G₀W₀@r2SCAN gives NaTaO3 (space group R3c) a smallest vertical quasi-particle gap at the G₀W₀ level with an r²SCAN reference of 4.84 eV and a lowest direct bandgap relative to the fundamental bandgap (one-shot GW from r2SCAN) of 0.00 eV. In the lab, NaTaO3 (perovskite, Pnma) shows a band gap of 4.0 eV (approximate).
G₀W₀@r2SCAN predicts that Li3Sb(BO3)2 (space group P21/c) has a smallest vertical quasi-particle gap at the G₀W₀ level with an r²SCAN reference of 4.53 eV and a lowest direct bandgap relative to the fundamental bandgap (one-shot GW from r2SCAN) of 0.00 eV.
G₀W₀@r2SCAN gives NaLaS2 (space group P63mc) a smallest vertical quasi-particle gap at the G₀W₀ level with an r²SCAN reference of 4.34 eV and a lowest direct bandgap relative to the fundamental bandgap (one-shot GW from r2SCAN) of 0.27 eV.
G₀W₀@r2SCAN predicts that Li2BaSiS4 (space group I-42m) has a smallest vertical quasi-particle gap at the G₀W₀ level with an r²SCAN reference of 4.65 eV and a lowest direct bandgap relative to the fundamental bandgap (one-shot GW from r2SCAN) of 0.00 eV.
G₀W₀@r2SCAN predicts that CsDyZnSe3 (space group Cmcm) (remark: 4f levels left out) has a smallest vertical quasi-particle gap at the G₀W₀ level with an r²SCAN reference of 3.81 eV and a lowest direct bandgap relative to the fundamental bandgap (one-shot GW from r2SCAN) of 0.01 eV.
G₀W₀@r2SCAN predicts that CdSnO3 (space group R3c) (start: r²SCAN) has a smallest vertical quasi-particle gap at the G₀W₀ level with an r²SCAN reference of 2.70 eV and a lowest direct bandgap relative to the fundamental bandgap (one-shot GW from r2SCAN) of 0.00 eV. In the lab, CdSnO3 (Pnma) shows a band gap of 3.0 eV (powder).
G₀W₀@r2SCAN gives Na2SiO3 (space group Cmc21) a smallest vertical quasi-particle gap at the G₀W₀ level with an r²SCAN reference of 7.83 eV and a lowest direct bandgap relative to the fundamental bandgap (one-shot GW from r2SCAN) of 0.33 eV.
G₀W₀@r2SCAN gives Ca2HfTiO6 (space group P21/c) a smallest vertical quasi-particle gap at the G₀W₀ level with an r²SCAN reference of 5.14 eV and a lowest direct bandgap relative to the fundamental bandgap (one-shot GW from r2SCAN) of 0.00 eV.